First-principles data

## Li2SrSiO4 (space group P3121)
an estimate of Ce³⁺'s light (PBEsol ΔSCF and a learned potential's force constants, scaled to measurement) results
estimated energy of Ce³⁺'s 5d-4f emission: 3.02 eV

## RaLaAlO4 (space group P212121)
an estimate of Ce³⁺'s light (r²SCAN+U ΔSCF and a learned potential's force constants, scaled to measurement) results
estimated energy of Ce³⁺'s 5d-4f emission: 3.00 eV